CoMnVO4 [Imma] by r²SCAN+U → largest local moment 4.12 μB, saturation magnetic polarisation J<sub>s</sub> 0.00 T, E(lowest non-FM order) − E(FM) -7 meV per magnetic atom
breithauptite (NiSb), uniaxial strain ∥ [0001]: -1.5% by SevenNet-l3i5 (machine-learned potential) (remark: without LO-TO splitting) → highest-frequency Γ mode without LO–TO splitting 249 cm^-1
Th6Ni5Bi8 [I-4] by DFT (r2SCAN) → average volume per atom 24.6 Å3/atom
VO2F [Cc] by r²SCAN+rVV10 → D<sub>calc</sub> 3.62 g/cm^3, energy of cohesion 5.55 eV per atom
orthorhombic Pt<sub>2</sub>Ni<sub>3</sub>Th [Cmmm] by DFT (r2SCAN) → D<sub>calc</sub> 14.19 g/cm^3, energy of cohesion 5.89 eV per atom, density of states at the Fermi energy 0.698 per eV per atom
4H-GaSe by r²SCAN+D3(BJ)-ATM → average volume per atom 24.8 Å3/atom; vs experiment: volume 24.41 Å³/atom (diffraction)
Hg6S5Se [P3m1] by PET-MAD-S 1.6 (machine-learned potential) (remark: without LO-TO splitting) → highest-frequency Γ mode without LO–TO splitting 275 cm^-1
3C-SiC by DFT (LDA) → average volume per atom 10.1 Å3/atom; vs experiment: volume 10.35 Å³/atom (diffraction)
cubic InCa<sub>2</sub>Na [Fm-3m] by DFT (r2SCAN) → average volume per atom 30.7 Å3/atom
tetragonal NiLaAsO [P4/nmm] by DFT-PBE → magnetic moment 0.00 μB/atom
orthorhombic ThPo<sub>2</sub>O<sub>6</sub> [Immm] by DFT (r2SCAN) → magnetic moment 0.00 μB/atom
cubic LiF [Fm-3m], uniaxial strain ∥ [001]: +1% by HSE06@PBE → calculated lowest direct bandgap 11.35 eV; vs experiment: unstrained LiF (NaCl structure, Fm-3m): band gap 13.6 eV
rhombohedral GaSiS [R-3m] by optB86b-vdW → calculated electronic band gap 0.86 eV
triclinic Tc<sub>3</sub>CrYSr<sub>3</sub>O<sub>12</sub> [P1] by r²SCAN+U → enthalpy of formation -2.66 eV per atom
orthorhombic ThBiN<sub>2</sub>I [Cmcm] by r²SCAN+rVV10 → D<sub>calc</sub> 8.76 g/cm^3, energy above the lowest-energy combination of other phases 229 meV per atom, energy of cohesion 5.00 eV per atom
rhombohedral Cs<sub>4</sub>GeI<sub>3</sub>Br<sub>3</sub> [R3c] by hybrid DFT (HSE06) → calculated electronic band gap 4.23 eV
cubic FePt [Pm-3m] by RPBE+SOC (remark: not the ground state) → N(E) within ~0.2 eV of E<sub>F</sub> 1.327 states/eV per atom, ⟨v<sub>F</sub>⟩ 2.523 10⁵ m/s, largest on-site spin moment 3.033 μB; vs experiment: FePt (CuAuI type, P4/mmm): ordered moment 2.8 μB (for Fe, 300 K, ordered, moment parallel to c, neutron diffraction)
hexagonal ordered Si<sub>0.5</sub>Ge<sub>0.5</sub> [P-6m2] by DFT-PBEsol → average volume per atom 21.2 Å3/atom
tetragonal TiZnK<sub>2</sub>Se<sub>4</sub> [I-4] by r²SCAN+rVV10 → magnetic moment 0.00 μB/atom
tetragonal BiBaCs [P4/nmm] by r²SCAN+rVV10 → D<sub>calc</sub> 4.93 g/cm^3, energy above the lowest-energy combination of other phases 46 meV per atom, energy of cohesion 2.74 eV per atom
monoclinic Sn<sub>3</sub>ZrS<sub>8</sub> [P2/m], nanosheet, 1-layer by r²SCAN+D3(BJ) → cleaving energy 0.30 J/m2
rhombohedral HgSrOSe [R3m] by DFT (LDA) → magnetic moment 0.00 μB/atom
orthorhombic Cs<sub>2</sub>Te<sub>3</sub> [Cmc2<sub>1</sub>] by r²SCAN+rVV10 → calculated electronic band gap 0.77 eV
tetragonal IrNdP [I4<sub>1</sub>md] by DFT (r2SCAN) → D<sub>calc</sub> 10.23 g/cm^3, energy above the lowest-energy combination of other phases 48 meV per atom, density of states at the Fermi energy 0.57 per eV per atom
rhombohedral Lu<sub>2</sub>Se<sub>3</sub> [R-3c], with the lattice vectors of Lu<sub>2</sub>S<sub>3</sub> by DFT (r2SCAN) → calculated lowest direct bandgap 2.233 eV
tetragonal AlW<sub>3</sub> [P4/mmm] by DFT-PBE → average volume per atom 15.8 Å3/atom
monoclinic Mn<sub>2</sub>MgN<sub>2</sub> [C2/m] by r²SCAN+rVV10 → average volume per atom 10.4 Å3/atom
tetragonal Bi<sub>2</sub>O<sub>2</sub>Te [I4/mmm], (100) facet, thickness t = 7.9 Å by DFT (LDA) → VBM depth below vacuum 4.45 eV
orthorhombic ordered Ta<sub>0.5</sub>Nb<sub>0.5</sub>B<sub>2</sub> [Pmmm], compare: mixture by DFT (LDA) → V<sub>LDA</sub> 8.89 Å3/atom, E<sub>f</sub> (LDA) -0.755 eV per atom
trigonal AlGa<sub>2</sub>In<sub>3</sub>Sb<sub>6</sub> [P3m1], P3m1 ordered phase, 25% dissimilar pairs by PBEsol+D3(BJ) (remark: doubtful: it includes the strain energy of another functional's geometry) → enthalpy of formation 0.01 eV per atom
PdTeSe [P3m1] by r²SCAN+rVV10 → D<sub>calc</sub> 7.88 g/cm^3, energy above the lowest-energy combination of other phases -4 meV per atom, energy of cohesion 3.56 eV per atom, density of states at the Fermi energy 0.43 per eV per atom
α-Cu<sub>2</sub>BaS<sub>2</sub> by HSEsol → magnetic moment 0.00 μB/atom